Calculated properties

Compound & Space group & Functional & Remark & Enthalpy of formation [eV atom⁻¹] & measured \\
\hline
lithium palladium aluminum fluoride LiPdAlF$_{6}$ & P$\bar{3}$1c, trigonal & r²SCAN & - & -2.90 & - \\
CuSeSnTe$_{2}$Y & Cmcm, orthorhombic & r2SCAN+rVV10 & - & -0.86 & - \\
rhenium molybdenum oxide Re$_{3}$MoO$_{12}$ & Pmmm, orthorhombic & WC & - & -1.80 & - \\
Zr$_{6}$NiRu$_{5}$ intermetallic & Immm, orthorhombic & r²SCAN & - & -0.64 & - \\
rubidium gold chloride RbAuCl$_{4}$ & C2/c, monoclinic & HSE & - & -1.00 & formation enthalpy = -614 kJ/mol (isoperibol solution calorimetry) \\
BrClINbO & C2, monoclinic & r2SCAN+rVV10 & - & -1.58 & - \\
BrF$_{4}$Fr$_{5}$ & C2/m, monoclinic & r2SCAN+rVV10 & - & -2.61 & - \\
strontium lanthanum bismuth oxide Sr$_{4}$La$_{2}$Bi$_{3}$O$_{2}$ & I4/mmm, tetragonal & r2SCAN+rVV10 & - & -1.86 & - \\
Ag4Tl4S6TeSe & P1 & HSE & doubtful: it includes the strain energy of another functional's geometry & -0.20 & - \\
titanium tantalum vanadium nitride Ti$_{2}$TaVN$_{2}$ & P4mm, tetragonal & GGA-PBEsol & - & -1.27 & - \\
nickel platinum silicide Ni$_{3}$Pt$_{4}$Si & I4/mmm, tetragonal & r²SCAN & - & -0.29 & - \\
PdAu$_{3}$Cu$_{4}$Sn$_{4}$ intermetallic & I4mm, tetragonal & OFR2 & doubtful: it includes the strain energy of another functional's geometry & -0.11 & - \\
PtCu$_{2}$In intermetallic & I$\bar{4}$m2, tetragonal & AM05 & - & -0.19 & - \\
TaV$_{2}$W$_{3}$ intermetallic & Amm2, orthorhombic & r²SCAN & - & -0.05 & - \\
MoSn2 & Fddd & GGA-PBEsol & - & -0.06 & - \\
Bi2SbSe5 & P2/m & r2SCAN+rVV10 & - & -0.35 & - \\
GeIr$_{4}$La$_{2}$Pb$_{3}$ & P$\bar{4}$m2, tetragonal & PET-MAD-S 1.6 (machine-learned potential) & - & -0.35 & - \\
HfSSe$_{5}$Ti$_{2}$ & P3m1, trigonal & HSE06+D3(BJ) & doubtful: it includes the strain energy of another functional's geometry & -1.40 & - \\
tin arsenide Sn$_{4}$As$_{3}$ & R$\bar{3}$m, rhombohedral & r2SCAN+rVV10 & - & -0.09 & - \\
Ta$_{2}$WRu intermetallic & Fm$\bar{3}$m, cubic & rSCAN & - & -0.31 & - \\
strontium europium iridium oxide Sr$_{3}$EuIrO$_{6}$ & R$\bar{3}$c, rhombohedral & r²SCAN & - & -2.60 & - \\
sodium lanthanum iodide Na$_{3}$LaI$_{6}$ & C2, monoclinic & r2SCAN+rVV10 & - & -1.56 & - \\
gold tin silicide Au$_{6}$Sn$_{2}$Si & P2$_{1}$/c, monoclinic & r²SCAN & - & 0.03 & - \\
lanthanum silicide La$_{5}$Si$_{3}$ & I4/mcm, tetragonal & PBE0 & - & -0.70 & - \\